Compound & Symmetry & Case & measured & Theory & Remark & Result \\
\hline
Rb$_{2}$Co$_{2}$RhS$_{4}$ & Fmmm & - & - & r2SCAN & - & conduction-band density-of-states effective mass 1.2 m_e; conduction-band effective DOS at room temperature 3.4e+19 cm^-3; energy distance to the next-lowest conduction band with the same spin orientation 0.51 eV; absolute energy difference between the majority- and minority-spin conduction band edges 0.46 eV; valence-band hole effective mass 3.8 m_e; density-of-states mass m$_{d}$* for holes 4.0 m_e \\
KHCl$_{2}$ & R-3m & in the TlHCl$_{2}$ lattice & - & HSE06+BSE & - & ground-state direct-exciton binding energy 1.516 eV; optical gap (lowest bright exciton) 5.026 eV; n(589 nm) with excitonic effects 1.634 \\
LiCe$_{2}$RuO$_{6}$ & C2/m & - & - & SevenNet-l3i5 (machine-learned potential) & - & V/N 12.1 Å3/atom \\
CaPdGa$_{11}$ & C2/m & - & - & r2SCAN & - & principal EFG component V$_{zz}$ at the Ca site 1.98 ×10²¹ V/m²; Ca quadrupolar asymmetry parameter η$_{Q}$ 0.14; size of the Ca NMR quadrupolar coupling C$_{Q}$ 1.96 MHz; frequency of the uppermost Ca NQR line 0.418 MHz \\
BiSiSe$_{3}$ & R-3 & conduction electrons & - & r²SCAN+SOC & The undoped crystal's own electrons and holes change the coefficient by 10 μV/K or more up to 10¹⁸ per cm³ at 600 K and up to 10¹⁹ at 900 K, and the second set's often at heavier doping and lower temperature too. Those values hang on the gap, and on giving electrons and holes the same relaxation time. r2SCAN usually makes a gap too narrow. HSE06 gives these bands a gap of 0.72 eV & thermopower S with 1e+18 carriers/cm³ at 900 K -169 uV/K; thermopower S with 1e+19 carriers/cm³ at 900 K -327 uV/K; thermopower S with 1e+20 carriers/cm³ at 900 K -188 uV/K; thermopower S with 1e+21 carriers/cm³ at 900 K -90 uV/K \\
Ru3PtNi3Ge4 & P3m1 & neutral O interstitial, 33-atom cell & - & SOGGA & - & D(E) averaged from about 0.4 eV below to about 0.4 eV above E$_{F}$ 0.672 states/eV per atom \\
BaMn2Bi2 & I4/mmm & (001) surface, ending in half a plane of Ba over Bi, from the bulk band edges & - & HSE06 & - & surface electron affinity (EA) 1.26 eV \\
Li2Ta2SeO3 & P3m1 & - & - & MACE-MPA-0 (machine-learned potential) & - & enthalpy of formation -1.81 eV per atom \\
Mg$_{3}$Y$_{6}$Al$_{2}$In & Immm & shear strain of +3% between the [010] and [001] directions & - & PET-OMAD-S (machine-learned potential) & without LO-TO splitting & highest phonon wavenumber at q = 0 (without LO–TO splitting) 247 cm^-1 \\
Cd3ZnSe4 & R3m & - & - & LDA & - & V/N 26.1 Å3/atom \\
Mo$_{3}$OsBe$_{8}$ & P3m1 & - & - & r2SCAN & - & density of states at the Fermi energy including spin-orbit interaction 0.27 per eV per atom \\
CoPt3 & P4/mmm & - & Co0.25Pt0.75 (alloy, disordered fcc, Fm-3m): magnetic anisotropy constant = 0.25 MJ/m³ (perpendicular anisotropy energy, (111)-textured 200 Å-class film grown at 200 °C on Pt underlayer); CoPt3 (Pm-3m): saturation magnetisation = 0.377 T & r²SCAN+SOC & - & magnetic anisotropy constant K 3.19 MJ/m³; anisotropy field B$_{a}$ 13 T; κ (magnetic hardness) 3.23; theoretical maximum energy product 76 kJ/m³; spin magnetization 0.62 T \\
Sr$_{2}$Zn$_{2}$O$_{2}$SeS & P3m1 & Va$_{\mathrm{Zn}}$ center, Wyckoff position 1c at (2/3, 1/3, 0.26) & - & r²SCAN with HSE06 band edges & - & (2+/0) defect level above the top of the valence band 0.48 eV; (2+/0) defect level below the bottom of the conduction band 2.62 eV; (1-/2-) defect level above the top of the valence band 1.59 eV; (1-/2-) defect level below the bottom of the conduction band 1.51 eV \\
SmCoSi & P4/nmm & - & - & r2SCAN & - & bare conduction-electron plasma energy E$_{p}$ 2.33 eV; lowest bulk plasmon energy 15.90 eV; solar absorptance α$_{s}$ (opaque) 50 %; visible transmittance T$_{vis}$ at a film thickness of 10 nm 29 %; mean imaginary dielectric constant ε₂ due to interband transitions at wavelengths of 800 to 2500 nm 28 \\
Rb$_{4}$CePa$_{3}$S$_{12}$ & Im-3m & - & - & r²SCAN+rVV10 & - & ε″ (interband, 3 eV) 4.1; ε″ (interband, 5 eV) 4.2 \\
HfGe$_{2}$(112) slab & Pmmn & - & - & r2SCAN & - & surface energy per unit area 0.96 J m-2 \\
CaSnO3 & Pnma & interstitial O, in the growth that favours it most & - & r²SCAN with HSE06 band edges & - & ΔH$_{f}$ (E$_{F}$ = E$_{VBM}$ + E$_{g}$/2) 3.17 eV \\
Hf2Sn2S5Se3 & P3m1 & neutral Hf interstitial, 48-atom cell, from the pure elements & - & PBEsol & doubtful: it includes the strain energy of another functional's geometry & formation enthalpy -1.28 eV \\
YbSeO$_{4}$ & Cmcm & - & - & r2SCAN & - & ytterbium 5d occupation number per atom 0.8; centre of gravity of the occupied Yb 5d states with respect to the Fermi energy -7.05 eV; centre of gravity of the occupied Yb 4f states with respect to the Fermi energy -0.07 eV; selenium 4p occupation number per atom 1.5; centre of gravity of the occupied Se 4p states with respect to the Fermi energy -9.66 eV \\
CuNbO$_{3}$ & C2/m & - & volume = 13.54 Å³/atom (diffraction) & r²SCAN+U & - & V/N 13.8 Å3/atom \\
MoMnIrGe & F-43m & under uniaxial strain of -2% in the [001] direction & - & PBEsol & doubtful & magnetic moment per atom 0.53 μ_B/atom \\
NaDy(SO$_{4}$)$_{2}$·H$_{2}$O & P3$_{1}$21 & - & - & r2SCAN & - & hole effective mass in the ab plane 6.7 m_e \\
InGaAlSb$_{3}$ & Imm2 & Sn$_{\mathrm{In}}$ center, at the allowed chemical potentials that minimize its formation energy & - & r²SCAN+rVV10 with HSE06 band edges & - & defect formation energy of the +1 charge state for E$_{F}$ at the valence band edge -0.18 eV; defect formation energy of the 0 charge state for E$_{F}$ at the valence band edge 0.76 eV; defect formation energy of the -1 charge state for E$_{F}$ at the valence band edge 2.06 eV \\
SrPdPt2Ga2 & P-3m1 & - & - & r2SCAN & - & gallium 4p occupation number per atom 2.2; centre of gravity of the occupied Ga 4p states with respect to the Fermi energy -3.40 eV \\
Cs$_{2}$Cu$_{2}$TiS$_{4}$ & P4$_{2}$/mcm & - & - & r²SCAN+rVV10 & - & ΔE$_{hull}$ 0.0 meV/atom; cohesive energy per atom 4.28 eV per atom; theoretical density 4.35 g/cm³ \\
In$_{4}$SnS$_{4}$ & Pa-3 & - & - & r²SCAN+rVV10 & - & indium 5s occupation number per atom 1.0; In 5s-band center vs. VBM (occupied states) -5.07 eV; indium 5p occupation number per atom 1.6; tin 5s occupation number per atom 1.3; Sn 5s-band center vs. VBM (occupied states) -6.60 eV; tin 5p occupation number per atom 2.8 \\
Sr$_{5}$Np$_{5}$O$_{19}$ & P1 & - & - & r²SCAN+U & - & V/N 14.5 Å3/atom \\
Ba$_{5}$Ru$_{3}$O$_{12}$ & Pnma & - & - & r2SCAN & - & magnetic moment per atom 0.00 μ_B/atom \\
FeRh$_{2}$Ge(100) slab & I4/mmm & film 5.9 angstroms in thickness & - & PBEsol & - & E$_{vac}$ − E$_{F}$ 4.74 eV \\
ZrV$_{3}$O$_{9}$ & Cc & - & - & r²SCAN+U and HSE06 & - & maximum thickness-shear-mode (TSM) coupling coefficient k² 0.6 %; maximum e$_{31}$,f 0.25 C/m²; maximum piezoelectric energy-harvesting figure of merit (FOM) 0.48 GPa \\
Si2Te & Cmcm & - & - & r²SCAN+rVV10 & - & volume-normalised absorption cross-section of a small spherical particle in water over 400–700 nm 3.2 μm²/μm³; volume-normalised absorption cross-section of a small spherical particle in water over 700–1350 nm 1.2 μm²/μm³ \\
Y$_{4}$AuSe$_{2}$S & P2/m & - & - & r2SCAN & - & sulfur 3p occupation number per atom 4.7; centre of gravity of the occupied S 3p states with respect to the Fermi energy -5.06 eV \\